Calculated properties

With r2SCAN+U, we obtain for Cs2V5O13 (space group I4mm) a Néel transition temperature of 8.9 K, a magnetic transition temperature from mean-field theory (MFT) of 21 K, a paramagnetic Curie–Weiss temperature of -21 K, a magnon energy bandwidth of 11 meV and a maximum magnon velocity v_max of 9.0 km s⁻¹. Calculations on Na₂ZnO₂ (space group P2₁/c, monoclinic) with HSE06 yield a calculated E_gap of 3.14 eV. With r2SCAN+rVV10 shifted to the HSE06 gap, we obtain for Fr3KH4 (space group Cmmm) a refractive index na at 589 nm of 1.85, a refractive index n along [010] at λ = 589 nm of 1.84 and a c-axis refractive index at 589 nm of 1.85. With r2SCAN, we obtain for Ca₃V₂O₃S₄ (space group P6₃, hexagonal) an E_hull of 28 meV/atom, an E_coh per atom of 5.33 eV/atom and a theoretical density of 3.09 g/cm^3. Calculations on CaLaBiO (space group P4/nmm, tetragonal) with r2SCAN+rVV10 yield a 400–700 nm absorption cross section per volume of a sphere in water in the small-particle limit of 5.6 μm²/μm³ and a 700–1350 nm absorption cross section per volume of a sphere in water in the small-particle limit of 2.0 μm²/μm³. With LDA, we obtain for Zr₂Nb₂Ge₃ (space group C2/m, monoclinic) (ε_biax = +1.5% in the (001) plane) a N(E) within ~0.2 eV of EF of 0.454 states/eV per atom. With r2SCAN, we obtain for CaNiCu (space group Cm, monoclinic) a 450 nm reflectance of 53 %, a 550 nm reflectance of 56 %, a 633 nm reflectance of 57 % and a 650 nm reflectance of 57 %. Calculations on YCoSi (space group P4/nmm, tetragonal) with r2SCAN yield a V/N of 17.3 Å³ per atom. Calculations on SrInTaO₅ (space group C2/c, monoclinic) with r2SCAN yield an electron effective mass along b of 0.39 m_0, an electron mass in a direction 16° away from the perpendicular to the b–c plane of 0.47 m_0 and an electron effective mass in a direction tilted 16 degrees from the c axis of 0.66 m_0. Calculations on C₂₀H₁₂F₄N₂ (space group P2₁/c, monoclinic) with r2SCAN+rVV10 yield an electron effective mass along b of 2.3 m_0 and an electron effective mass along a of 34 m_0. Calculations on AlTeS₂ (space group R3̄m, rhombohedral) with r2SCAN yield a formation energy of -0.69 eV/atom. Calculations on GeO2 (space group I41/amd) (temperature: 300, grain: 20) with Boltzmann equation in r2SCAN yield a direction-averaged lattice contribution to the thermal conductivity at room temperature from Boltzmann transport theory at the r2SCAN level of 36.62 W/mK, a smallest eigenvalue of the κL tensor at room temperature (r2SCAN-BTE) of 33.14 W/mK, a ratio of κL in the most conductive direction to that in the least conductive at room temperature (Boltzmann transport, r²SCAN) of 1.16, a r2SCAN BTE mode-averaged phonon linewidth normalized by frequency at room temperature of 1.17 %, a fraction of the phonon thermal conductivity carried by interband tunneling at room temperature (r2SCAN BTE) of 0.90 % and an average lattice thermal conductivity at room temperature for a grain size of 20 nm (r2SCAN) of 10.3 W/mK. When GeO2 (P42/mnm) is measured, the thermal conductivity is 52.9 W/(m K) (film, 1100 nm, along c, 300 K, time-domain thermoreflectance). Calculations on NiAs-type titanium monosulphide with r2SCAN yield a Ti–S nearest-neighbor distance of 2.48 Å. Calculations on La₂Ni (space group Cmcm, orthorhombic) with r2SCAN yield a real part ε1 of the complex permittivity for 633 nm light of -7.8 and an imaginary permittivity ε″ at 633 nm of 19. With r2SCANh, we obtain for PbN₃Br (space group P2₁/m, monoclinic) a strong-absorption onset (α = 10 μm⁻¹) of 3.979 eV, a R at 589 nm of 17.53 %, an index of refraction at 589 nm of 2.441, a 589 nm extinction coefficient of 0.000, an index of refraction at 193 nm of 1.838 and a 193 nm extinction coefficient of 1.880. Calculations on CoNi₂Pt (space group I4/mmm, tetragonal) with r2SCAN yield an on-site magnetic moment m_Co of 2.05 μ_B, an on-site magnetic moment m_Ni of 0.87 μ_B and an on-site magnetic moment m_Pt of 0.40 μ_B. With r2SCAN, we obtain for SrTiSi₂O₇ (space group Cmcm, orthorhombic) a shear modulus G of 50 GPa and an E of 130 GPa. Calculations on C₉H₁₂N₂O₂S (space group P2₁, monoclinic) with r2SCAN+rVV10 yield an E(VB) − E(VB−1) of 0.00 eV. With optB88-vdW, we obtain for tetragonal VIr a V/N of 13.9 Å³ per atom. As measured, it has a volume of 13.79 Å³/atom (diffraction). Calculations on Rb₂CaH₂Cl₂ (space group I4/mmm, tetragonal) with r2SCAN with spin–orbit coupling yield a spin splitting of the valence band of 0.00 meV, an α (VB spin splitting) of 0.00 eV Å, a conduction-band spin splitting Δc of 0.00 meV and a SOC-induced spin-splitting parameter α (conduction band) of 0.00 eV Å. Calculations on a Cd atom occupying a Si site (CdSi) in glassy SiO (atomic ratio Si:O = 33.3:66.7) (averaged over sites) with HSE06 (remark: this method missed its lab check; a learned potential made the glass; HSE06 spreads holes too much in silica) yield an unrelaxed charge transition level from E_VBM, -1 → 0 in the -1 geometry of 1.16 eV, a vertical defect level below Ec, charge state -1 to 0 of 6.33 eV, an unrelaxed charge transition level from E_VBM, -1 → -2 in the -1 geometry of 5.86 eV, a vertical defect level below Ec, charge state -1 to -2 of 1.63 eV, an unrelaxed charge transition level from E_VBM, -2 → -1 in the -2 geometry of 2.54 eV and a vertical defect level below Ec, charge state -2 to -1 of 4.95 eV. Calculations on amorphous Ge40S32Se28 with r2SCAN+rVV10 (remark: a learned potential made the glass) yield a mass per unit volume of 3.85 g/cm^3. With r2SCAN+U+rVV10, we obtain for AgMn3Cl8 (space group C2/m) a magnetic moment of 0.00 μ_B/atom. With r2SCAN, we obtain for Zr₄PtGa(332) (space group I422, tetragonal) a specific surface energy of 1.80 J m-2. With r2SCAN, we obtain for SrCaIr₃Rh (space group R3̄m, rhombohedral) (R3̄m-ordered, unlike-pair fraction 75%) a theoretical density of 12.11 g/cm^3, a mean NN distance of 2.833 Å, a unit-cell edge length a of 5.343 Å and a c-axis lattice parameter of 26.87 Å. With r2SCAN+U shifted to the HSE06 gap, we obtain for Ni₄B₂S₆O₂₅ (space group P3̄, trigonal) a no(589 nm) of 1.68 and a c-axis refractive index at 589 nm of 1.71. With r2SCAN, we obtain for HfRh5Zn4 (space group P4/mmm) an ε2 at 3 eV excluding the intraband (Drude) term of 13 and an ε2 at 5 eV excluding the intraband (Drude) term of 8.2. Calculations on YZnCuSi₂ (space group I4̄m2, tetragonal) with r2SCAN-L yield a N(E) within ~0.2 eV of EF of 0.308 states/eV per atom. With r2SCAN+U, we obtain for TlCr₂SnO₈ (space group C2/m, monoclinic) an average Bader volume of Tl of 29.4 Å^3, an average Bader volume of Cr of 7.6 Å^3, an average Bader volume of Sn of 9.9 Å^3 and an average Bader volume of O of 16.6 Å^3. Calculations on K₄Sm₃TbTe₈ (space group R3̄m, rhombohedral) with r2SCAN+rVV10 (remark: 4f levels left out) yield an E_hull of 1 meV/atom, a theoretical density of 5.18 g/cm^3 and a ΔHf (incl. SOC) of -1.656 eV/atom. With r2SCAN, we obtain for the (100) surface of Sr2PdAuIn4 (space group Amm2) (ending in half a plane of SrAu over In) an outward displacement of the outermost Sr atoms relative to the slab centre of -0.08 Å and an outward displacement of the outermost Au atoms relative to the slab centre of -0.51 Å. With r2SCAN, we obtain for Ca₂Au₁₅Sn₂ (space group R3̄m, rhombohedral) a bulk resistivity times mean free path along the axis where the product is largest of 21.3 ×10⁻¹⁶ Ω m².